Computed values

r²SCAN+rVV10 with HSE06 band edges predicts that Mg<sub>Sn</sub> in MgSb<sub>2</sub>Sn (space group I-42d) (Δμ at the growth limit of lowest defect ΔH<sub>f</sub>) (remark: further charges may be stable) has a formation energy (E<sub>F</sub> = E<sub>g</sub>/2) of 1.01 eV.

r²SCAN shifted to the HSE06 gap gives Hf<sub>2</sub>N<sub>2</sub>O (space group C2/c) a n(0) of 2.52, an optical permittivity ε<sub>opt</sub> of 6.37, a n(589 nm) of 2.64, a birefringence Δn at long wavelengths of 0.119, a birefringence at 589 nm of 0.139 and an Abbe number of 17.

r2SCAN meta-GGA gives CoHfPt<sub>2</sub> (space group I4/mmm) an orbital-resolved DOS at E<sub>F</sub> for Hf 5d (eV⁻¹ per Hf atom) of 0.45, an orbital-resolved DOS at E<sub>F</sub> for Co 3d (eV⁻¹ per Co atom) of 0.55 and an orbital-resolved DOS at E<sub>F</sub> for Pt 5d (eV⁻¹ per Pt atom) of 0.15.

r2SCAN meta-GGA gives CaCu<sub>2</sub>Zn (space group P6<sub>3</sub>/mmc) (remark: metallic, and in good metals electrons carry most of the heat) a Pugh ratio (K/G) of 2.22, a speed of longitudinal sound waves of 4.26 km/s, a S-wave velocity V<sub>S</sub> of 2.26 km/s, an average sound velocity of 2.53 km/s, a Θ<sub>D</sub> of 284 K and a κ<sub>L</sub>,min of 0.69 W m⁻¹ K⁻¹.

r2SCAN meta-GGA predicts that BeCN2 (space group I-4m2) (at 600 K) has a phonon thermal conductivity (κ<sub>ph</sub>) of 22 W m⁻¹ K⁻¹, a monoisotopic lattice thermal conductivity of 22 W m⁻¹ K⁻¹, a lattice thermal conductivity at a grain size of 100 nm of 18 W m⁻¹ K⁻¹, a thermal diffusivity of the lattice of 6.5 mm²/s, a heat capacity at constant volume (C<sub>v</sub>) of 3.43 MJ/(m³ K) and an anharmonic phonon linewidth as a percentage of phonon frequency (weighted by heat capacity) of 1.8.

r²SCAN+rVV10 predicts that the monoclinic Nb<sub>2</sub>Se<sub>3</sub>(10-1)/hexagonal Ru(0001) interface has an interface separation energy of 1.91 J m⁻², a shortest interatomic distance across the interface of 2.45 angstrom and a contact potential difference (CPD) of -0.305 eV.

r²SCAN+rVV10 gives VHSe2 (space group R3m) an electron effective mass of 0.97 m₀.

r²SCAN+U gives Co<sub>2</sub>Nb<sub>2</sub>O<sub>7</sub> (space group C2/m) a mean Co spin moment together with the spin it induces in its surroundings of 3 Bohr magnetons.

r2SCAN meta-GGA gives IrO<sub>2</sub> (space group P4<sub>2</sub>/mnm) (at a temperature of 600 K) a median phonon group velocity (heat-carrying modes, κ<sub>max</sub> direction) of 3.0 km/s and a κ-weighted median phonon lifetime for transport along the most conductive direction of 17 ps.

HSE06 hybrid DFT predicts that Cl<sub>2</sub>HfS<sub>2</sub> (space group C2/m) has a calculated energy band gap of 2.59 eV.

r²SCAN with hybrid band edges gives an a-Hf<sub>0.9</sub>Al<sub>0.1</sub>O<sub>1.19</sub>N<sub>0.51</sub> gate dielectric on Ga<sub>2</sub>AsP (remark: a learned potential made the glass; this method failed its lab check) an electron tunneling barrier of 0.933 eV and a hole tunneling barrier of 1.633 eV.

r2SCAN meta-GGA gives Pt<sub>8</sub>Y<sub>3</sub>Zn (space group R3m) an avg. Bader vol. (Y) of 14.5 Å³, an avg. Bader vol. (Pt) of 20.0 Å³ and an avg. Bader vol. (Zn) of 15.4 Å³.

r²SCAN+SOC predicts that AlInN<sub>5</sub>Sc<sub>3</sub> (space group Imm2) has a mean atomic volume of 11.1 A^3/atom.

r2SCAN meta-GGA predicts that Mo<sub>4</sub>Na<sub>4</sub>O<sub>16</sub>Zr (space group I4<sub>1</sub>/a) has a 4d-projected electron count per Zr site in the occupied bands of 1.6, a Zr 4d-band center vs. VBM (occupied states) of -3.29 eV, a 4d-projected electron count per Mo site in the occupied bands of 3.4, a Mo 4d-band center vs. VBM (occupied states) of -3.67 eV, a 2p-projected electron count per O site in the occupied bands of 4.8 and an O 2p-band center vs. VBM (occupied states) of -1.96 eV.

r2SCAN meta-GGA predicts that Cu<sub>2</sub>La<sub>5</sub>Pd<sub>5</sub> (space group C2/m) has a mean atomic volume of 23.5 A^3/atom.

DFT (PBEsol) predicts that rhombohedral Cr<sub>2</sub>Se<sub>3</sub> has a DOS near E<sub>F</sub> (about ±0.4 eV) of 0.361 states/eV per atom, a spin polarization near the Fermi level of 73.70 % and a highest spin moment of any atom of 2.981 Bohr magnetons. Measurements on it find an ordered moment of 2.6 μB (for Cr, 6.5 K, quoted from the magnetic structure study of Adachi et al.).

HSE06 + SOC predicts that SiTeZr (space group P4/nmm) has an equilibrium electron-hole pair density of the undoped crystal at 300 K of 6.8e+20 cm^-3, an equilibrium electron-hole pair density of the undoped crystal at 600 K of 7.1e+20 cm^-3 and an equilibrium electron-hole pair density of the undoped crystal at 900 K of 7.7e+20 cm^-3.

r2SCAN meta-GGA predicts that CaMg3Pd (space group Cmmm) has a zz component of the Ca electric-field-gradient tensor in its principal axis system of -1.48 ×10²¹ V/m², an asymmetry parameter η of the Ca EFG tensor of 0.27, a modulus of the calcium nuclear quadrupole coupling e²Qq/h of 1.46 MHz, a highest NQR transition frequency for Ca of 0.311 MHz, a zz component of the Pd electric-field-gradient tensor in its principal axis system of -4.17 ×10²¹ V/m² and an asymmetry parameter η of the Pd EFG tensor of 0.11.

r²SCAN with HSE06 band edges gives Ca vacancy in CaSiN2 (space group Pbca) (site 8c at 0.24 0.51 0.57) a number of unpaired spins in charge state -1 of 1 and a number of unpaired spins in charge state -2 of 0.00.

r²SCAN + SOC gives zircon-type AsO<sub>4</sub>Sc (space group I4<sub>1</sub>/amd) a r2SCAN band gap with spin-orbit coupling of 4.70 eV.

r2SCAN meta-GGA gives Ge<sub>2</sub>NRu<sub>2</sub>Sr<sub>2</sub> (space group C2/m) an absorption cross section per unit volume of a small sphere in water from 400 to 700 nm of 16 μm²/μm³ and an absorption cross section per unit volume of a small sphere in water from 700 to 1350 nm of 7.4 μm²/μm³.

r²SCAN+U+rVV10 predicts that MoO2 (space group R3m) (at 600 K) has a phonon frequency below which 50% of the heat is carried for a grain size of 100 nm of 169 1/cm and a phonon frequency below which 90% of the heat is carried for a grain size of 100 nm of 307 1/cm.

r²SCAN+rVV10 with HSE06 band edges gives N<sub>Se</sub> in rocksalt CaSe (space group Fm-3m) a number of unpaired spins in charge state +2 of 1, a number of unpaired spins in charge state +1 of 0.00, a number of unpaired spins in charge state 0 of 1 and a number of unpaired spins in charge state -1 of 0.00.

r2SCAN meta-GGA gives Al<sub>4</sub>CNi<sub>12</sub> (space group P4/mmm) a ħω_p of 2.42 eV, a square root of the mean-square Fermi velocity of 1.99 ×10⁵ m/s, a ρλ of 19.9 ×10⁻¹⁶ Ω m², a minimum plasma energy ħω_p of 1.48 eV, a maximum plasma energy ħω_p of 2.77 eV and a product of bulk resistivity and mean free path (ρ<sub>0λ</sub>) along the optimal axis of 15.1 ×10⁻¹⁶ Ω m².